DFT results

At the r²SCAN level, HfTi3Nb in P-1 shows a density of states at the Fermi level with spin-orbit coupling of 1.16 per eV per atom and an E_coh (SOC) of 5.20 eV atom⁻¹.
At the r²SCAN level, Sr2Sb2O2Se3 in C2/m shows a V/N of 24.0 Å³ per atom. Experimentally, Sr2Sb2O2Se3 (P21/c) has a volume of 24.05 Å³/atom (295 K, diffraction).
According to r2SCAN+rVV10, ordered Hg0.5Cd0.5Te in I-42d has an E_f of -0.33 eV atom⁻¹.
According to r²SCAN, a (10-10)-oriented surface of Ca2MgIn6 in P-3m1 (d_slab = 11.1 Å) has a surface formation energy of 0.54 J m⁻².
According to TASK, Sr3PbO4 in Pm-3m has a calculated min. direct gap of 2.557 eV.
According to r2SCAN+rVV10, Zr4TiTe8 in R-3m has an EFG tensor eigenvalue Vzz for Ti of 1.76 ×10²¹ V/m², a ηQ(Ti) of 0.00, a size of the Ti NMR quadrupolar coupling CQ of 10.5 MHz and a frequency of the uppermost Ti NQR line of 2.26 MHz.
At the HSE level, WC-type ZrSe in P-6m2 shows a calculated bandgap of 0.00 eV.
At the r²SCAN level, Al4As2O9 in Pbam shows a bulk modulus K of 123 GPa.